First-principles data

formula  space group  case  theory  remark  result  observed
Ta₂PdS₅  No. 63  -  r2SCAN+rVV10  -  CIELAB lightness 64; a* coordinate in CIELAB color space 2; b* value -4; C* value in CIELAB color space 5  -
Y₃Rh₂Ga₄  No. 12  -  r²SCAN  -  interband contribution to ε2 at 0.5 eV 65; interband contribution to ε2 at 0.75 eV 46; interband contribution to ε2 at 1 eV 40; interband contribution to ε2 at 1.25 eV 31; interband contribution to ε2 at 1.5 eV 24; interband contribution to ε2 at 2 eV 16  -
AuSbO4  Cmmm  -  r2SCAN+rVV10  -  monolayer electron affinity χ 6.48 eV; single-layer thickness (outermost atoms, center to center) 2.56 Å; basal spacing of the crystal 4.10 Å; closest interlayer contact distance 2.82 Å  -
Li₂Mg₂(SO₄)₃  No. 60  V_{Mg} center  r2SCAN with HSE06 band edges  -  ZPL energy for electron capture by the -1 charge state 4.59 eV; Franck-Condon shift dFC for capture of an electron by a center of charge -1 1.72 eV; mean phonon energy Eph for capture of an electron by the -1 charge state 98 meV; lower-bound Huang-Rhys factor for capture of an electron by the defect with charge -1 17.5; classical barrier for nonradiative electron capture in the -1 charge state 1.21 eV; free-to-bound emission peak (radiative electron capture, initial q = -1) 2.88 eV  -
Im-3m Fe(100) on I-42d AgGaS2(101)  -  -  r2SCAN+rVV10  this method failed a lab check: work of separation  interface separation energy 2.11 J/m^2  -
Cs₂NaTbCl₆  No. 225  -  r2SCAN+rVV10  4f levels left out  theoretical bandgap 5.66 eV  Cs2NaTbCl6 (Fm-3m): optical gap = 5.08 eV (nanostructure, UV-vis absorption)
BaNiO₂  No. 63  -  TPSSh  -  theoretical bandgap 1.79 eV  -
Pt₃Sn(111)/magnesium fluoride (101) interface  -  -  r2SCAN+rVV10  this method failed a lab check: a work of adhesion's change between two substrates  work of interfacial separation per unit area 0.62 J/m^2; min(W_sep, 2γ_metal) 0.62 J/m^2; angle of contact 130 deg  -
Cs₂SiAs₂  No. 72  -  r2SCAN+rVV10  -  frequency of the highest phonon mode 412 1/cm  -
Pb₃Ga₃SbSi₂O₁₄  No. 150  -  r²SCAN  -  r2SCAN band gap without spin-orbit coupling 3.42 eV  -
C32H30Ag2N4O8  P-1  -  r2SCAN+rVV10  -  energy above the convex hull 186 meV per atom; cohesive energy (E_coh) 5.04 eV per atom; theoretical density 1.97 g/cm^3  -
MgIr₅Ga₄  No. 123  -  r²SCAN  -  ⟨ε2^inter⟩ (800–2500 nm) 23  -
Ba₂Bi₂Si₄O₁₃  No. 15  -  r²SCAN  -  compression modulus 67 GPa  -
WMoSe₃S  No. 156  -  r2SCAN+rVV10  -  W–S nearest-neighbor distance 2.43 Å; Mo–Se nearest-neighbor distance 2.52 Å; W–Se nearest-neighbor distance 2.52 Å  -
BeCdHgSe3  Cm  -  GGA-PBEsol  -  lowest zone-center optical phonon frequency (negative if imaginary) 30.93 1/cm  -
HfZrCu  P4/mmm  -  r²SCAN  -  C11 201 GPa; C12 68.8 GPa; C13 94.8 GPa; C33 166 GPa; C44 68.7 GPa; C66 41.9 GPa  -
La₂MgO₂Se₂  No. 115  T = 300 K  r²SCAN  -  cubic force at classical thermal amplitudes (% of harmonic) 16; percentage of the inverse lifetime of heat-carrying phonons due to four-phonon collisions 8; wave-like tunneling share of κL in percent 1  -
CuHg₂InSe₄  No. 121  -  r2SCAN+rVV10  -  atomic volume 26.5 Å³/atom  -
TlAg₂InS₄  No. 82  -  r2SCANh  -  theoretical minimum direct energy gap 0.87 eV; theoretical band gap with SOC 0.87 eV; theoretical density 5.49 g/cm^3; energy above the lowest-energy combination of other phases 1 meV per atom  -
ScPtCu2  I4/mmm  -  r²SCAN  -  modulus of elasticity in shear 52 GPa; elastic modulus (E) 139 GPa  -
BaMoF₇  No. 14  -  r2SCAN+U  -  Mo quadrupolar coupling constant CQ (absolute value) 7.73 MHz; position of the highest-frequency peak in the molybdenum NQR spectrum 2.27 MHz  -
TaMn₂B₄  No. 71  -  r²SCAN  -  formation energy from the elements -0.60 eV per atom  -
Ba₂CoIr  No. 160  -  r2SCAN+rVV10  -  formation energy from the elements -0.07 eV per atom  -
PbZn₄S₄Te  No. 160  cell parameters taken from CdZn₄S₄Te  HSE  -  theoretical minimum direct energy gap 1.407 eV  -
YMgRh₂Si₂  No. 164  -  r²SCAN  -  compression modulus 123 GPa  -
Ag₇Au₂  No. 162  -  r²SCAN  -  ratio of absorption cross-section to particle volume for a small sphere suspended in water at wavelengths of 400 to 700 nm 50 μm²/μm³; ratio of absorption cross-section to particle volume for a small sphere suspended in water at wavelengths of 700 to 1350 nm 0.59 μm²/μm³  -
Zn₃MnS₄  No. 156  -  r²SCAN  -  vibrational free energy at 50 K 39 meV per atom; vibrational free energy at 100 K 35 meV per atom; vibrational free energy at 200 K 19 meV per atom; vibrational free energy at 298 K -7 meV per atom; vibrational free energy at 600 K -129 meV per atom; vibrational free energy at 1000 K -349 meV per atom  -
YMnInS3  Cmcm  -  r²SCAN  -  mean atomic spin moment of manganese including its induced spin density 4.88 μ_B  -
Ba₂WO₅  No. 62  -  HSE  -  atomic volume 15.4 Å³/atom  -
Li₃Ni₃Sn₂  No. 160  -  r²SCAN  -  DOS at EF with SOC 0.42 per eV per atom  -
LiNbO3-type lithium metatantalate  -  Mo_{Li} center  HSE  further charges may be stable  charge-state transition level (2+/+) referenced to the VBM 4.28 eV; charge-state transition level (2+/+) under the CBM 1.13 eV; charge-state transition level (+/-) referenced to the VBM 4.50 eV; charge-state transition level (+/-) under the CBM 0.90 eV  -
Sc2Co3Fe  P63/mmc  -  GGA-PBEsol  -  theoretical density 6.774 g/cm^3; ⟨dNN⟩ 2.521 Å; unit-cell edge length a 4.862 Å; cell parameter along the c axis 7.726 Å; ⟨d⟩ from the Co site to its 6 NNs 2.422 Å  -